DFT results

According to r²SCAN, monoclinic intermetallic Sc$_{3}$Zn$_{2}$Ga$_{4}$ (C2/m, #12) has a volume of 17 Å³ per atom.
When CO2 (Pa-3) at ambient pressure is measured, the volume is 14.82 Å³/atom (150 K, diffraction). At the CHGNet 0.3.0+D3(BJ) (machine-learned potential) level, CO2 (Pbcn) (at 4.5 GPa) shows a volume of 11 Å³ per atom.